{"formula": "Pt1 Sc1 Zn1", "sg": "#107", "xc": "HSE06", "density of states within about 0.2 eV of the Fermi energy [states/eV per atom]": 0.244, "average band velocity magnitude at EF [10⁵ m/s]": 6.806}
{"formula": "D019 Fe3Ga", "case": "(10-10)-plane biaxial strain: +1.6%", "xc": "WC", "density of states within about 0.2 eV of the Fermi energy [states/eV per atom]": 0.768, "spin polarization near the Fermi level [%]": 2.72, "maximum local spin moment [Bohr magnetons]": 2.205, "measured": "unstrained Fe3Ga (Fm-3m): ordered moment 1.7 μB (for Fe)"}
{"formula": "Cs1 H2 S2 Tl1", "sg": "#87", "xc": "r2SCAN+rVV10", "enthalpy of formation [eV/atom]": -0.62}
{"formula": "Mn1 O7 Y3", "sg": "#20", "xc": "HSE06", "calculated band-gap energy [eV]": 1.62}
{"formula": "Br3 Cs1 Pd1", "sg": "#12", "case": "(100)-plane biaxial strain: +3%", "xc": "r²SCAN", "volume [A^3/atom]": 38.6}
{"formula": "Al2 Pd3 Sr3", "sg": "#62", "xc": "r²SCAN", "PDOS(EF) of strontium 4d orbitals per eV per atom of Sr": 0.35, "PDOS(EF) of palladium 4d orbitals per eV per atom of Pd": 0.11, "PDOS(EF) of aluminum 3p orbitals per eV per atom of Al": 0.53}
{"formula": "C13H9NSe", "sg": "#19", "case": "under an applied pressure of 4 GPa", "xc": "HISS", "calculated band-gap energy [eV]": 3.17}
{"formula": "β-SrCN2", "xc": "diffusion Monte Carlo on cohesion (with LDA's fixed nodes, against r2SCAN)", "DMC correction to the cohesive energy [eV/atom]": -0.10}
{"formula": "Ag1 Sb2 Sn1 Te4", "sg": "#10", "case": "121Sb Mössbauer spectroscopy", "xc": "r2SCAN+rVV10", "mean IS (vs. InSb) [mm/s]": -5.53}
{"formula": "La5 Mg1", "sg": "#189", "xc": "r²SCAN", "ε1 at 633 nm": -19, "imaginary part of the dielectric function at 633 nm": 24}
{"formula": "Cu1 Sn2", "sg": "#58", "xc": "MACE-MPA-0 (machine-learned potential)", "remark": "doubtful: it relaxed to a cell whose proportions differ from the given one's by over 8%", "lowest optical phonon frequency at Γ (imaginary shown as negative) [1/cm]": 43.21}
{"formula": "Au1 Ga1 Zr6", "sg": "#200", "xc": "r²SCAN", "nearest-neighbour spacing d(Zr–Zr) [Å]": 2.73, "closest Zr–Au contact distance [Å]": 3.07, "closest Zr–Ga contact distance [Å]": 3.07}
{"formula": "ordered Mg0.5Cd0.5Se", "sg": "#160", "xc": "RPA@r2SCAN", "enthalpy of formation [eV/atom]": -1.12}
{"formula": "CDO-type zeolite SiO2", "sg": "#63", "xc": "r²SCAN", "volume [A^3/atom]": 18.4, "measured": "SiO2 (P3221): volume 12.55 Å³/atom (diffraction)"}
{"formula": "La3BiAsO", "sg": "P21/m", "xc": "r2SCAN+rVV10", "incompressibility [GPa]": 54}
{"formula": "a-Zn-In-O (cation ratio Zn:In = 78:22)", "xc": "r2SCAN+rVV10", "remark": "a learned potential made the glass", "κ_min (Cahill-Pohl, 300 K) [W m⁻¹ K⁻¹]": 0.90, "Cahill-Pohl minimum thermal conductivity at high temperature [W m⁻¹ K⁻¹]": 1.0, "compressional wave velocity [km/s]": 4.98, "transverse acoustic velocity [km/s]": 2.39}
{"formula": "Mg3 O6 W1", "sg": "#14", "xc": "r²SCAN", "calculated band-gap energy [eV]": 3.64}
{"formula": "Hf2 V3 W4", "sg": "#71", "xc": "PET-MAD-S 1.6 (machine-learned potential)", "incompressibility [GPa]": 170}
{"formula": "Tb5Tl3", "sg": "I4/mcm", "xc": "r²SCAN", "lightness in the CIE L*a*b* color space": 70, "color coordinate a*": 10, "colour coordinate b*": 8, "chroma C*": 13}
{"formula": "Al1 Co6 Ge1", "sg": "#123", "xc": "r²SCAN", "lightness in the CIE L*a*b* color space": 77, "color coordinate a*": 3, "colour coordinate b*": -3, "chroma C*": 4}
{"formula": "Ga4 Mg7", "sg": "#187", "xc": "r²SCAN", "calculated density [g/cc]": 3.39, "energy relative to the most stable decomposition products [meV atom⁻¹]": 12, "E_coh [eV/atom]": 2.27, "electronic DOS g(EF) [per eV per atom]": 0.28}
{"formula": "amorphous Ta2O5", "case": "Eu on Ta's site, mean over sites", "xc": "HSE06", "remark": "this method missed its lab check; a learned potential made the glass; only 2 of 6 sites gave a value", "vertical trap level above the valence band edge for q = -2 → -1 [eV]": 0.21, "vertical transition level (-2 → -1), depth below the conduction band minimum [eV]": 4.76}
{"formula": "Zr2Ru4Ga3", "sg": "C2/m", "xc": "r²SCAN", "principal EFG component Vzz at the Zr site [×10²¹ V/m²]": 6.03, "ηQ(Zr)": 0.55, "Zr quadrupolar coupling magnitude [MHz]": 25.7, "highest-frequency Zr NQR line [MHz]": 7.31}
{"formula": "Br7 Rb1 Sc2", "sg": "#65", "xc": "PBEsol", "incompressibility [GPa]": 33}
{"formula": "Ca2 Cs3 F9 Sr1", "sg": "#164", "xc": "r²SCAN", "closest Ca–F contact distance [Å]": 2.24, "closest Sr–F contact distance [Å]": 2.39, "closest Cs–F contact distance [Å]": 3.23}
{"formula": "Ir1 Mo3", "sg": "#223", "xc": "r2SCAN+DMFT at 600 K with a fixed double counting", "minimum of the magnetic-ion character at the VBM and at the CBM (DMFT, 0 if gapless or if the gap is set by a wide band) [%]": 0.00}
{"formula": "Br1 O3 Se1 Y1", "sg": "#62", "xc": "r²SCAN", "average electron effective mass [mₑ]": 3.00}
{"formula": "Li6 O7 Zr2", "sg": "#15", "xc": "r²SCAN", "second-order elastic constant C46 [GPa]": -2.5}
{"formula": "C8H16CoO12", "sg": "#2", "xc": "r2SCAN+U+rVV10", "valence-band separation Ev1 − Ev2 within the VBM spin channel [eV]": 0.33}
{"formula": "Cl2 I2 In2 Sn1", "sg": "#71", "xc": "r2SCAN+rVV10", "average electron effective mass [mₑ]": 0.48}
{"formula": "Ba1 Bi1 H1 K2", "sg": "#123", "xc": "r2SCAN+rVV10 shifted to the HSE06 gap", "n(0)": 2.74, "optical permittivity ε_opt": 7.52, "refractive index at a wavelength of 589 nm": 3.17, "zero-frequency electronic birefringence Δn(0)": 0.401, "optical anisotropy Δn (589 nm)": 0.382, "threshold energy for direct absorption of 1 per micrometer [eV]": 1.16}
{"formula": "Nb5CrMn4", "sg": "P4/mmm", "case": "-4.5% biaxial strain in the (001) plane", "xc": "PBEsol", "volume [A^3/atom]": 13.2}